| compound | space group | case | theory | result | experimental value |
|---|---|---|---|---|---|
| rhombohedral Rb2CdSe2O6 | R-3m | - | HSE06 hybrid DFT | calculated minimum direct band gap 5.64 eV; mass per unit volume 4.65 g/cm³; decomposition energy (negative if stable) -15 meV atom⁻¹ | band gap = 4.75 eV (powder, UV-vis diffuse reflectance) |
| tetragonal WTiN | I4_1md | - | r2SCAN meta-GGA | wavenumber of the lowest-lying optical phonon at the Brillouin zone centre (negative if imaginary) 120.6 1/cm | - |
| monoclinic Rb2KTeO3F | Cm | wavelength: 1064 | crystal optics for second-harmonic generation (r2SCAN's bands, shifted to HSE06's gap) | optical anisotropy Δn (1064 nm) 0.039; minimum phase-matchable second-harmonic wavelength λ_SH 380 nm | - |
| hexagonal NiCo7 | P6_3/mmc | - | r2SCAN meta-GGA | net magnetization 1.7 μB per atom | - |
| cubic Pd2NpTe | Fm-3m | - | r2SCAN+rVV10 | enthalpy of formation -0.6 eV per atom | - |
| tetragonal Ti2MoN3 | I4/mmm | on the lattice of ZrTi2N3 | GGA-PBEsol | mean distance to the closest neighbouring atom 2.152 Å; average distance from the Mo site to its 6 nearest neighbors 2.186 Å | - |
| KSnSb | P63mc | - | GW (G0W0 from PBE) | calculated min. direct gap 0.744 eV | - |
| monoclinic AgCsF5 | P2_1 | - | r2SCAN meta-GGA | maximum on-site magnetic moment 0.33 μB; saturation magnetization 0.00 T; ferromagnetic stabilization energy relative to the lowest competing magnetic order -24.1 meV per magnetic atom | - |
| cubic K4HCl3 | Pm-3m | - | PET-OMAD-S (machine-learned potential) | transverse acoustic velocity v_T in polycrystalline form 2.345 km s⁻¹; elastic-constant Debye temperature T_D 251.6 K | - |
| tetragonal MoLa3N5 | I4/mcm | - | r2SCAN meta-GGA | mass per unit volume 6.85 g/cm³; decomposition energy (negative if stable) 9 meV atom⁻¹; E_coh per atom 5.99 eV per atom | - |
| tetragonal ThSbTe | P4/nmm | - | r2SCAN+rVV10 | mass per unit volume 8.95 g/cm³; decomposition energy (negative if stable) -50 meV atom⁻¹; E_coh per atom 5.11 eV per atom; electronic density of states at the Fermi level N(E_F) 0.43 per eV per atom | - |
| orthorhombic Li5BO4 | Cmcm | - | the RPA on the volume (on PBEsol's orbitals) | volume in the random-phase approximation 8.03 Å^3/atom | - |
| CoFe | P-6m2 | - | DFT-LDA | calculated energy band gap 0.0 eV | CoFe (phase not stated): band gap = 0 eV (metallic, no gap) |
| B3 aluminum phosphide | - | - | GGA-PBEsol | average electron effective mass 0.32 m_e | - |
| orthorhombic lead indium niobate | Imm2 | - | HSE06 hybrid DFT | decomposition energy (negative if stable) 32 meV atom⁻¹ | - |
| hexagonal Sc2CCl | P6_3/mmc | - | r2SCAN meta-GGA | mass per unit volume 3.62 g/cm³; decomposition energy (negative if stable) -13 meV atom⁻¹; E_coh per atom 5.64 eV per atom; electronic density of states at the Fermi level N(E_F) 0.48 per eV per atom | - |
| Zr3B4N | R-3m | - | PBEsol, quasi-harmonic to first order | orientationally averaged linear TEC α at room temperature (GGA-PBEsol) 5.4 ppm/°C; mean linear CTE (300–1000 K, PBEsol) 6.9 ppm/°C; average Grüneisen parameter at room temperature (PBEsol) 1.49; α_V B_T (300 K, PBEsol) 4.00 MPa/K | - |
| tetragonal WGeTi | I4mm | - | r2SCAN meta-GGA | elastic-constant Debye temperature T_D 412.4 K | - |
| ZrHf3Si4 | Pm | - | PET-OMat-S (machine-learned potential) | mean atomic volume 17 Å^3/atom | - |
| cubic Al4Mo | Im-3m | - | r2SCAN meta-GGA | enthalpy of formation -0.1 eV per atom | - |
| tetragonal AlMgNaF6 | I-4 | - | HSE06 hybrid DFT | calculated minimum direct band gap 9.53 eV | - |
| alpha-tin | Fd-3m | +1.5% biaxial strain in the (110) plane | PET-OMAD-S (machine-learned potential) | strain energy 3.682 meV atom⁻¹; mean in-plane stress (negative in compression) 1.086 GPa | - |
| rock-salt lithium fluoride | - | - | optB88-vdW | mean atomic volume 8 Å^3/atom | volume = 8.17 Å³/atom (diffraction) |
| Ni2SbTe3 | P21 | - | r2SCAN+rVV10 | mass per unit volume 8.13 g/cm³; decomposition energy (negative if stable) 56 meV atom⁻¹; E_coh per atom 3.55 eV per atom; electronic density of states at the Fermi level N(E_F) 0.55 per eV per atom | - |